crystal & space group & case & theory & remark & result & measured \\
\hline
Y$_3$Si$_3$O$_{10}$F & P2$_1$/c & - & r2SCAN+SOC & - & r2SCAN+SOC band gap 5.94 eV & - \\
Cs₂RhCl₆ & Fm-3m & - & r2SCAN+rVV10 & - & mean atomic volume 29 Å³ per atom & - \\
V$_9$S$_{11}$ & C2/m & - & DFT (r2SCAN) & the magnetic order is undecided & net spin moment 0.0 μ_B/atom & - \\
RbYO2 & R-3m & - & DFT (r2SCAN) & - & rms displacement of Rb along c at 298 K 0.100 Å; r.m.s. amplitude of thermal vibration of Rb transverse to the c-axis at T = 298 K 0.108 Å; rms displacement of Y along c at 298 K 0.076 Å; r.m.s. amplitude of thermal vibration of Y transverse to the c-axis at T = 298 K 0.063 Å; rms displacement of O along c at 298 K 0.085 Å; r.m.s. amplitude of thermal vibration of O transverse to the c-axis at T = 298 K 0.079 Å & - \\
amorphous B78C13H9 at 2.095 g/cm³ & - & - & r2SCAN+rVV10 & a learned potential made the glass & pressure -4.2 GPa & - \\
CsHgCl$_2$ & I4/mmm & - & r2SCAN+rVV10 & - & percentage of solar radiation absorbed by an opaque slab 83 %; luminous transmittance of a 10 nm thick film 68 %; hyperbolic window width 0.00 eV; mean ε2 over 800–2500 nm (interband only, no Drude term) 2.0 & - \\
Mn$_2$Pt$_4$Cu$_3$ & C2/m & - & DFT (r2SCAN) & - & mean atomic volume 14 Å³ per atom & - \\
Gd3Y5O12 & P1 & Gd and Y on each other's sites, charge: 0 & DFT (r2SCAN) & - & formation energy of a close antisite pair 0.00 eV & - \\
Rb$_2$NaNiF$_6$ & I4/mmm & - & r2SCAN+U & has imaginary modes; without LO-TO splitting & highest-frequency Γ mode without LO–TO splitting 611 1/cm & - \\
MgCu2 & P63/mmc & - & DFT (r2SCAN) & - & hyperbolic window width 0.00 eV; mean ε2 over 800–2500 nm (interband only, no Drude term) 41 & - \\
BeGeN$_2$ & Pna2$_1$ & - & DFT (r2SCAN) & - & theoretical E$_g$ (direct) 4.14 eV & BeGeN2 (Pmc21): band gap = 4.9 eV (powder, diffuse reflectance) \\
a-ZrO$_2$ with a largely disordered Be$_3$Nb overlayer & - & - & r2SCAN with HSE06 band edges & a learned potential made the glass; doubtful & hole barrier height 4.081 eV & - \\
CaPdSn$_2$ & Cmcm & - & DFT (r2SCAN) & - & mean Bader atomic volume of calcium 14.6 Å³; mean Bader atomic volume of palladium 23.3 Å³; mean Bader atomic volume of tin 27.5 Å³ & - \\
Cs$_2$CaPuI$_6$ & Fm$\bar{3}$m & - & r2SCAN+rVV10 & - & conduction-band density-of-states effective mass 0.54 mₑ; effective density of states at the conduction band edge at 300 K 9.9e+18 cm^-3; energy difference from the first conduction band to the next with the same spin 0.00 eV; energy of the opposite-spin conduction band minimum above the CBM 0.41 eV; m$_h$* 35 mₑ; valence-band density-of-states effective mass 11 mₑ & - \\
Th$_2$CmO$_6$ & P$\bar{3}$m1 & - & DFT (r2SCAN) & - & ε$_2$^inter(3 eV) 1.2; ε$_2$^inter(5 eV) 1.1 & - \\
Rb$_3$BiO$_3$ & P2$_1$3 & - & hybrid DFT (HSE06) & - & theoretical E$_g$ (direct) 4.25 eV; theoretical band gap including spin-orbit coupling 4.17 eV; ρ$_{calc}$ 4.87 g/cm3; formation energy ΔE$_{cp}$ relative to the most competing phases -101 meV/atom & - \\